DFT results

Ti$_{3}$In (space group P4/mmm) by r2SCAN+SOC → E$_{form}$ -0.14 eV atom⁻¹
(110)-oriented Cu$_{7}$Al surface (space group Fm$\bar{3}$m), outermost layer a half layer of Cu, subsurface Cu$_{3}$Al by DFT (r2SCAN) → WF 4.46 eV
C14 TiCr$_{2}$ by RPBE → B$_{0}$ 186 GPa; vs observed: bulk modulus 159 GPa (C14)
ZrRhAuZn (space group I-4m2) by DFT (r2SCAN) → average interband dielectric loss factor ε″ over the 800–2500 nm band 34
Na$_{6}$CoS$_{4}$ (space group P6$_{3}$mc) by DFT (r2SCAN) → vibrational free energy at 50 K 32 meV/atom, vibrational free energy at 100 K 29 meV/atom, vibrational free energy at 200 K 11 meV/atom, vibrational free energy at 298 K -17 meV/atom, vibrational free energy at 600 K -146 meV/atom, vibrational free energy at 1000 K -377 meV/atom
MoSi2-type Zr$_{2}$Pd by DFT (r2SCAN) → interband ε$_{2}$ at 3 eV 13, interband ε$_{2}$ at 5 eV 10
V$_{2}$W$_{3}$N$_{5}$ (space group P$\bar{6}$m2) by PBEsol+DMFT → max. long-lived d moment (PM state) 0.156 μB, largest equal-time local magnetic moment of any d shell 1.729 μB, ratio of the quasiparticle effective mass to the band mass 1.144
ZrOF2 (space group Pnna) by DFT (r2SCAN) → E above hull 123 meV/atom, cohesive energy (E$_{coh}$) 6.38 eV atom⁻¹, ρ$_{calc}$ 3.36 g/cm³
CrNiSi (space group Pnma), dilute P solute by DFT (r2SCAN) (remark: it replaces Si) → enthalpy of dissolution per solute atom at saturation 0.05 eV, change in volume on solute incorporation -1.2 Å³ per solute atom
Ti5Ru4Pd (space group P4/mmm) by DFT (r2SCAN) → real part of the dielectric function at 633 nm 16, imaginary permittivity ε″ at 633 nm 29
a-Ga$_{2}$Ge$_{2}$O$_{7}$–GaN interface by dielectric-dependent PBE0 (remark: a learned potential made the glass) → theoretical energy gap of the insulator 5.70 eV
Ce15B8N25 (space group R-3c) by revPBE → volume 12.8 A^3/atom; vs observed: volume 13.38 Å³/atom (diffraction)